compound	space group	case	experiment	theory	remark	result
TlNbO4	P2/c	-	-	r2SCAN+D3(BJ)	-	frequency of the lowest Γ-point optical mode (negative values denote imaginary frequencies) 85.11 cm^-1; average electronic part of the relative permittivity 5.820; long-wavelength index of refraction (isotropic average) 2.412
Mg$_5$Cu	C2/m	-	-	DFT (r2SCAN)	-	real part of the dielectric function at 633 nm -32; imaginary part of the dielectric function at 633 nm 14
CaAuSi	C2/m	-	-	DFT (r2SCAN)	-	absorptive part of the interband relative permittivity at 3 eV 13; absorptive part of the interband relative permittivity at 5 eV 6.4
Yb$_3$Ag$_2$	P4/mbm	-	-	DFT (r2SCAN)	-	real part of the dielectric function at 633 nm -11; imaginary part of the dielectric function at 633 nm 14
IrPd$_3$Al$_4$	R3	-	-	DFT (r2SCAN)	-	density of states at the Fermi level 0.39 per eV per atom
MgAl$_2$SiN$_4$	I$\bar{4}$2m	-	-	DFT (r2SCAN)	-	Al NQCC (absolute value) 2.58 MHz; highest-frequency Al NQR line 0.775 MHz; electric field gradient (EFG) V$_{zz}$ at silicon nuclei -1.18 ×10²¹ V/m²; asymmetry parameter of the electric field gradient at Si 0.00; electric field gradient (EFG) V$_{zz}$ at nitrogen nuclei -2.07 ×10²¹ V/m²; asymmetry parameter of the electric field gradient at N 0.55
triclinic C13H8BrClFNO	P-1	-	-	r2SCAN+rVV10	-	elastic stiffness constant C$_{45}$ -3.2 GPa; elastic stiffness constant C$_{46}$ 4.1 GPa; elastic stiffness constant C$_{56}$ -3.2 GPa
wolframite-type MgWO$_4$	-	+1.12% shear strain between [100] and [010]	MgWO4 (P2/c): optical gap = 4.17 eV (at an unstated temperature, by ultraviolet–visible spectroscopy, on a sample made by solid-state reaction)	HSEsol	-	calculated energy band gap 4.79 eV
Rh3PtB	C2/m	-	-	DFT (r2SCAN)	-	site-projected magnetic moment of Pt 0.47 μB; site-projected magnetic moment of B -0.04 μB
zinc-blende SiGe	F-43m	B on Si's site next to interstitial F, an ordered alloy	-	hybrid DFT (HSE06)	B_Si–F_i can rearrange into a lower defect	metastable (1-/2-) defect level above the top of the valence band 0.63 eV; metastable (1-/2-) defect level below the bottom of the conduction band 0.46 eV
K2Na2Nd4Nb2O13	C2/c	-	-	r2SCAN shifted to the HSE06 gap	-	refractive index (589 nm, 46° from c) 1.92; RI at 589 nm (vibration direction 20° from a) 1.93; real part of the refractive index for E ∥ b at 589 nm 1.93
Mg2Pd7Sb2	Imm2	-	-	DFT (r2SCAN)	-	d$_{NN}$(Pd–Sb) 2.63 Å; d$_{NN}$(Mg–Pd) 2.65 Å